[r²SCAN] zircon-type gadolinium orthovanadate: V_zz(Gd) = 5.99 ×10²¹ V/m², gadolinium electric field gradient (EFG) asymmetry parameter = 0.00, Gd quadrupolar coupling constant C_Q (absolute value) = 184 MHz, frequency of the uppermost Gd NQR line = 92.0 MHz, V_zz(V) = -4.09 ×10²¹ V/m², vanadium electric field gradient (EFG) asymmetry parameter = 0.00
[BLYP+D3] Ca1 In1 P1 (space group P3m1): frequency of the lowest Γ-point optical mode (negative values denote imaginary frequencies) = 121.3 1/cm
[r2SCAN+SOC] Ga2 S2 Se1 (space group Imm2), electrons in the conduction band: Seebeck coefficient at 600 K and a carrier concentration of 1e+18 cm⁻³ = -418 uV/K, Seebeck coefficient at 600 K and a carrier concentration of 1e+19 cm⁻³ = -232 uV/K, Seebeck coefficient at 600 K and a carrier concentration of 1e+20 cm⁻³ = -121 uV/K
[r2SCAN with HSE06 band edges] Ag2 Ba1 O2 (space group I4_1/amd), hydrogen interstitial, in equilibrium with the host's decomposition products (remark: further charges may be stable): midgap formation energy = 1.67 eV
[r2SCAN+U+rVV10] F8 Ge2 Mo1 (space group P-1): germanium 4s occupation number per atom = 1.7, band center ε_4s − E_VBM of occupied Ge states = -4.14 eV, germanium 4p occupation number per atom = 0.9, band center ε_4p − E_VBM of occupied Ge states = -4.00 eV, molybdenum 4d occupation number per atom = 3.4, band center ε_4d − E_VBM of occupied Mo states = -3.91 eV
[r2SCAN+U] RbMgFeF6 (space group Imma): splitting between the top valence band and the next same-spin band = 0.40 eV
[r²SCAN] Al1 Ga2 Hf1 (space group P4/mmm), (212) face: WF = 4.19 eV
[r²SCAN] Rb4ThO4 (space group C2/m): minimum thorium–oxygen bond distance d_min = 2.29 Å, minimum rubidium–oxygen bond distance d_min = 2.67 Å
[r2SCAN+U+rVV10] Br6 In1 Tl2 V1 (space group P-1): thallium 6s occupation number per atom = 2.0, band center ε_6s − E_VBM of occupied Tl states = -4.27 eV, thallium 6p occupation number per atom = 0.8, indium 5s occupation number per atom = 1.9, band center ε_5s − E_VBM of occupied In states = -2.44 eV, indium 5p occupation number per atom = 0.9
[r²SCAN] RhCu6 (space group R-3m): calculated electronic band gap = 0.00 eV
[r2SCAN+U] Cr1 O7 P2 Tl1 (space group P2_1/c), 600 K: phonon thermal conductivity (κ_ph) = 1.1 W/(m K), monoisotopic lattice thermal conductivity = 1.1 W/(m K), lattice thermal conductivity including grain-boundary scattering (100 nm grains) = 1.1 W/(m K), lattice thermal diffusivity (D_lat) = 0.41 mm²/s, C_V = 2.68 MJ/(m³ K), heat-capacity-weighted phonon–phonon linewidth in per cent of frequency = 6.2
[r²SCAN] FrCuF3 (space group P4/mbm): net spin moment = 0.00 μ_B/atom
[optB86b-vdW] B2 Co2 Mn1 Ni1 (space group Fmm2), strained +2.25% in shear between [001] and [100]: net spin moment = 0.84 μ_B/atom
[B3LYP] CdCl2-type nickel dichloride (space group R-3m) (remark: it relaxed far from the starting structure): calculated smallest direct band-gap energy E_g,dir = 4.24 eV [experiment: band gap 4.7 eV (single crystal, 100 K, photoconductivity)]
[HSE] K2AgH3 (space group Cmce): calculated smallest direct band-gap energy E_g,dir = 3.94 eV, calculated electronic band gap E_g with SOC included = 3.77 eV
[r²SCAN] As2 Cu1 Pd7 (space group I4/mmm): V_zz(Cu) = 0.59 ×10²¹ V/m², copper electric field gradient (EFG) asymmetry parameter = 0.00, Cu quadrupolar coupling constant C_Q (absolute value) = 3.15 MHz, frequency of the uppermost Cu NQR line = 1.57 MHz, V_zz(As) = -1.52 ×10²¹ V/m², arsenic electric field gradient (EFG) asymmetry parameter = 0.00
[r²SCAN] Sn1 Te4 Zr1 (space group I-4) (remark: without LO-TO splitting): highest optical phonon frequency at Γ = 223 1/cm
[Stillinger-Weber (force field)] Cd4 Hg1 S1 Te4 (space group R3m) (remark: without LO-TO splitting): highest optical phonon frequency at Γ = 331 1/cm
[HSE] amorphous ZrO2, aluminum interstitial (remark: this method missed its lab check; a learned potential made the glass): standard deviation over sites of the vertical charge transition level above the VBM, charge +1 to +2 = 0.68 eV
[r²SCAN] F1 La1 O3 Se1 (space group P2_1/m): frequency of the lowest Γ-point optical mode (negative values denote imaginary frequencies) = 35.64 1/cm
[r2SCAN+rVV10] film of rhombohedral zirconium dichloride (0001) on anti-bixbyite magnesium phosphide (100): ideal work of separation (W_sep) = 0.22 J m-2, d_min (film–substrate) = 2.54 Å, interface dipole potential = -0.31 eV
[r²SCAN] Cu3 Fe2 Pd3 (space group Immm): elastic tensor component C11 = 186 GPa, elastic tensor component C12 = 165 GPa, elastic tensor component C13 = 153 GPa, elastic tensor component C22 = 223 GPa, elastic tensor component C23 = 125 GPa, elastic tensor component C33 = 234 GPa
[r2SCAN+rVV10] C1 F3 Sc3 (space group R-3): V_zz(Sc) = 4.53 ×10²¹ V/m², scandium electric field gradient (EFG) asymmetry parameter = 0.59, Sc quadrupolar coupling constant C_Q (absolute value) = 24.1 MHz, frequency of the uppermost Sc NQR line = 4.98 MHz, V_zz(C) = -0.32 ×10²¹ V/m², carbon electric field gradient (EFG) asymmetry parameter = 0.00
[r2SCAN0] In1 O6 Y3 (space group R-3): formation enthalpy = -3.40 eV/atom
[GGA-PBEsol] CaTiF6 (calcium fluorotitanate) (space group Fm-3m), biaxially strained by +2% in the (001) plane, cell otherwise fixed: E_strained − E_unstrained = 6.715 meV atom⁻¹, average of the two in-plane principal stresses (tension taken as positive) = 2.914 GPa
[LDA+U] Ca2 Hf1 O6 Ti1 (space group I4/m), at a pressure of 1.5 GPa: calculated smallest direct gap = 3.337 eV
[r2SCAN+rVV10] Ba2 S8 Sn3 (space group C2/m): E_above_hull = 75 meV atom⁻¹, crystal binding energy relative to isolated atoms = 4.14 eV/atom, calculated density = 4.14 g/cc, formation energy with SOC = -1.098 eV/atom
[r2SCAN+U] Ca1 F5 Fe1 (space group P2_1/c), (10-4) face, top layer 2 F, then CaFeF: energy of occupied surface states above the valence band maximum = 0.16 eV, energy of the lowest unoccupied surface state below the CBM = 0.11 eV, azimuthally averaged tensile surface stress = 0.3 N/m
[GGA-PBEsol] O6 Pb1 Sc2 Sn1 (space group R3): frequency of the lowest Γ-point optical mode (negative values denote imaginary frequencies) = 81.65 1/cm, ⟨ε_∞⟩ = 5.485, static refractive index n(0) averaged over directions = 2.342, birefringence Δn (n_e − n_o) = -0.059
[r²SCAN] B6 Ca2 Ni21 (space group Fm-3m): elastic tensor component C11 = 302 GPa, elastic tensor component C12 = 150 GPa, elastic tensor component C44 = 86.9 GPa
[r2SCAN+U] CaTiTa(PO4)3 (space group R3c): electron effective mass in the ab plane = 12 m_0, effective mass of electrons along the crystallographic c axis = 16 m_0
[HSE] HfZrO4 (hafnium zirconate) (space group Pc), pair made of an aluminum substitutional on zirconium and a scandium substitutional on hafnium, ordered alloy (remark: Al_Zr–Sc_Hf(+2) can rearrange into a lower defect; the host may rearrange around Al_Zr–Sc_Hf(+2); Al_Zr–Sc_Hf can rearrange into a lower defect; shallow levels aren't counted): maximum stable charge = 2 e